crystal & symmetry & system & functional & remark & result & experiment \\
\hline
tetragonal AgAsMg & P4/nmm & - & r2SCAN+rVV10 & - & volume 19 Å³ per atom & AgAsMg (F-43m): volume = 20.25 Å³/atom (diffraction) \\
monoclinic Ba2F8Ru(010) surface & C2/m & outermost layer 2 F, subsurface Ba2RuF4 & r²SCAN & - & surface energy 0.2 J/m² & - \\
Ba3Te2Se & Immm & electrons & r2SCAN + SOC & - & Seebeck coefficient at 300 K (doping 1e+18 per cm³) -493 μV/K; Seebeck coefficient at 300 K (doping 1e+19 per cm³) -298 μV/K; Seebeck coefficient at 300 K (doping 1e+20 per cm³) -124 μV/K; Seebeck coefficient at 300 K (doping 1e+21 per cm³) -31 μV/K & - \\
rhombohedral ordered In0.25Ga0.75N & R3m & - & r²SCAN & - & lattice constant a 3.263 Å; lattice constant c 32.24 Å; density 6.367 g/cm³; mean distance to the nearest neighbour 1.960 Å & - \\
RhAu3Sb2 & R-3m & - & r2SCAN+rVV10 & - & magnetic moment 0.0 μB per atom & - \\
TbPtP & F-43m & - & r²SCAN & - & density of states within about 0.2 eV of the Fermi level 0.009 states/eV per atom; shear modulus (Hill average) 7.51 GPa; Young's modulus (Hill average) 22.11 GPa; elastic constant C11 163.2 GPa; elastic constant C12 115.8 GPa; elastic constant C44 2.57 GPa & - \\
NbC (110) with a Sn (100) overlayer & - & - & r2SCAN+rVV10 & - & work of separation 2.22 J/m²; work of adhesion (at most twice the metal's surface energy) 1.19 J/m²; contact angle 0 degrees; spacing 2.30 Å & - \\
Zn3Ti2O7 & Cmc21 & - & r²SCAN & signs depend on the cell's orientation & second-harmonic coefficient (d33) -14.2 pm/V; second-harmonic coefficient (d32) -4.84 pm/V; second-harmonic coefficient (d31) -4.75 pm/V & - \\
Nb2Ga3Al3 & P-4m2 & - & r²SCAN & - & field gradient Vzz (Nb) -5.94 ×10²¹ V/m²; field gradient's asymmetry (Nb) 0.24; quadrupole coupling size (Nb) 45.9 MHz; highest NQR line (Nb) 7.62 MHz & - \\
tetragonal CoRh2Ru & P4/mmm & - & r²SCAN & - & reflectance (450 nm) 74 %; reflectance (550 nm) 75 %; reflectance (633 nm) 77 %; reflectance (650 nm) 77 % & - \\
monoclinic Li3O4Ru & P2/c & calculated at 300 K & r²SCAN & - & frequency below which heat is carried (50%) 74 cm-1; frequency below which heat is carried (90%) 329 cm-1 & - \\
monoclinic AsMgPSn & Cc & - & r2SCAN+rVV10 & - & shear modulus 27 GPa; Young's modulus 70 GPa & - \\
KTP-type O5PRbTi & - & Rb-site Gd, 4a (0.12, 0.78, 0.25) & HSE06 & further charges may be stable; 4f levels left out & transition level above valence band (+2/+1) 3.84 eV; transition level below conduction band (+2/+1) 0.95 eV; transition level above valence band (+1/0) 3.93 eV; transition level below conduction band (+1/0) 0.86 eV & - \\
Sr3Bi4 & Cmcm & - & r2SCAN+rVV10 & - & electrons per atom (filled shells, Bi 6s) 1.9; band centre from the Fermi level (filled shells, Bi 6s) -10.79 eV; electrons per atom (filled shells, Bi 6p) 4.0; band centre from the Fermi level (filled shells, Bi 6p) -2.29 eV & - \\
cubic ordered Mg0.75Zn0.25O & Pm-3m & - & PBEsol & - & lowest optical phonon at the zone centre (negative if imaginary) 182.2 cm⁻¹; mean lattice thermal conductivity at 300 K 22.51 W/(m K); mean lattice thermal conductivity at 300 K with a single isotope of each element 23.43 W/(m K) & - \\
MAX-phase Ti2AlN (0001) on orthorhombic GeAsSe (001) & - & - & r2SCAN+rVV10 & - & shortest distance across 2.43 Å; interface dipole -0.05 eV & - \\